According to GGA-PBEsol, ZrIr3 (P6_3/mmc, hexagonal) has a theoretical bandgap energy of 0.00 eV.
According to GGA-PBEsol, CaSnF6 (Fm-3m, cubic) (using the CaPbF6 cell parameters) has a theoretical bandgap energy of 5.24 eV.
At the HSE06+D3 level, Nb3SBr7 (P3m1, trigonal) shows a theoretical bandgap energy of 1.62 eV.
At the r2SCAN+U+rVV10 level, KFeBr4 (I-42m, tetragonal) shows a theoretical bandgap energy of 2.02 eV.
According to r2SCAN+rVV10, KBBF (R-3c, rhombohedral) has a theoretical bandgap energy of 7.07 eV. In experiments on KBe2(BO3)F2 (R32), the optical gap is 8.45 eV (UV absorption edge).
At the GGA-PBEsol level, MgHg2Te3 (P3m1, trigonal) shows a theoretical bandgap energy of 0.00 eV.
At the r²SCAN level, lithium oxide (P6_3mc, hexagonal) shows a theoretical bandgap energy of 5.41 eV. In the lab, Li2O (Fm-3m) shows a band gap of 8.0 eV (single crystal).
According to PBE0, B2NP (P3m1, trigonal) has a theoretical bandgap energy of 1.83 eV.
According to GW (G₀W₀@PBE), scheelite-type calcium molybdate has a theoretical bandgap energy of 5.36 eV. Experimentally, it has a band gap of 3.79 eV (tetragonal scheelite, powder, UV-vis diffuse reflectance).
According to HSE, LiY3As2Se2 (R-3m, rhombohedral) has a theoretical bandgap energy of 0.54 eV.
At the r2SCAN+U level, BeMn2O4 (P2_1/c, monoclinic) shows a theoretical bandgap energy of 0.73 eV.
According to GGA-PBEsol, ordered Ge0.9Si0.1 (I-4m2, tetragonal) (shear strain of +1.5% between the [100] and [001] directions) (remark: doubtful: the gap is so narrow that the bands may be crossed or inverted) has a theoretical bandgap energy of 0.06 eV.
At the HSE level, Na2LiVO4 (Pc, monoclinic) shows a theoretical bandgap energy of 5.68 eV.
At the r2SCAN+rVV10 level, CsKCdPb (P2_1/m, monoclinic) shows a theoretical bandgap energy of 0.22 eV.
According to GGA-PBEsol, O3-NaRhO2 has a theoretical bandgap energy of 1.20 eV. Experimentally, NaRhO2 (R-3m) has a band gap of 1.8 eV (298 K, UV-vis diffuse reflectance).
According to HSE03, CdPbSnSe3 (P3m1, trigonal) has a theoretical bandgap energy of 0.42 eV.